Calculated properties

r²SCAN predicts that Sc2RuGa8 in P4/mmm has a bare conduction-electron plasma energy Ep of 4.74 eV, a smallest principal Drude plasma energy ħω_p of 4.27 eV, a lowest bulk plasmon energy of 14.81 eV, an opaque-surface solar absorptance α_sol of 37 %, a daylight transmittance of a 10 nm film of 15 % and a hyperbolic bandwidth of 0.00 eV.
r²SCAN gives Sc5S2 in C2/c a density of 3.38 g/cm3, a formation energy ΔEcp relative to the most competing phases of 95 meV atom⁻¹, an E_coh per atom of 4.84 eV per atom and a N(EF) of 0.83 per eV per atom.
r²SCAN gives lanarkite (Pb2O(SO4)) a calculated direct gap Eg,dir with spin-orbit coupling included of 3.52 eV.
HSE06 with spin–orbit coupling gives electron carriers in TeO2 in Pmc21 a thermoelectric power at 600 K and a carrier density of 1e+18 cm⁻³ of -695 μV K⁻¹, a thermoelectric power at 600 K and a carrier density of 1e+19 cm⁻³ of -497 μV K⁻¹, a thermoelectric power at 600 K and a carrier density of 1e+20 cm⁻³ of -303 μV K⁻¹ and a thermoelectric power at 600 K and a carrier density of 1e+21 cm⁻³ of -130 μV K⁻¹.
r2SCAN+rVV10 gives CaZnAsCl in R-3m a monolayer strain on release from the crystal of -0.3 %, a layer-to-layer distance in the crystal of 12.51 Å and a shortest interatomic distance between layers of 3.67 Å.
r²SCAN gives HfNiGa2 in I4mm a shear elastic modulus of 82.9 GPa, a Young's modulus of 210 GPa, a ν of 0.27, a density of 10.5 g/cm3, a B of 150 GPa and an elastic anisotropy index Aᵁ of 0.19.
r²SCAN predicts that RbTlMoO4 in P21/m has an atomic volume of 20.3 Å³/atom.
LDA gives SrO4 in C2/c a density of states N(E) averaged over approximately EF ± 0.2 eV of 1.028 states/eV per atom.
r2SCAN+rVV10 gives Cs3CuTeS9 in Cmce an atomic volume of 29.2 Å³/atom. When it is measured, the volume is 29.61 Å³/atom (diffraction).
r²SCAN gives Sr2CaAg9 in R-3m an E_form of -0.19 eV per atom.
r2SCAN+rVV10 predicts that Cs4PtH6 in Im-3m has a total magnetic moment per atom of 0.14 μ_B/atom.
r²SCAN predicts that Rb3NaHg2H8 in P-3m1 has an energy above the convex hull of 25 meV atom⁻¹, an E_coh per atom of 1.80 eV per atom, a density of 4.33 g/cm3 and a formation enthalpy with spin-orbit coupling of -0.183 eV per atom.
HSE06 with spin–orbit coupling predicts that p-type conduction in Ag3VSe2S2 in Cmm2 has a maximum PF/τ at 300 K with a Seebeck coefficient of at least 100 μV/K in magnitude of 13 ×10¹⁰ W/(m K² s).
r2SCAN with HSE06 band edges predicts that C substituting for O (C_O) in KAgO in I4/mmm (in the growth that favours it most) has a defect formation energy at the valence band maximum (q = +2) of 6.86 eV, a defect formation energy at the valence band maximum (q = +1) of 6.93 eV, a defect formation energy at the valence band maximum (q = 0) of 8.58 eV and a defect formation energy at the valence band maximum (q = -1) of 10.88 eV.
r2SCAN+rVV10 with HSE06 band edges gives a native Ge interstitial (Ge_i) in Cs2GeCl6 in Fm-3m (in the growth that favours it most) (remark: further charges may be stable) a defect formation energy at the valence band maximum (q = +4) of -7.42 eV, a defect formation energy at the valence band maximum (q = +3) of -5.40 eV, a defect formation energy at the valence band maximum (q = +2) of -3.77 eV, a defect formation energy at the valence band maximum (q = +1) of -0.65 eV and a defect formation energy at the valence band maximum (q = 0) of 1.41 eV.
r2SCAN with HSE06 band edges predicts that a missing In atom (v_In) in Bi3In4S10 in P-1 (site 2i at 0.13 0.88 0.06) (remark: further charges may be stable) has a zero-phonon line for hole capture in charge state 0 of 0.85 eV and a classical activation barrier to radiationless hole capture at a centre of charge 0 of 0.00 eV.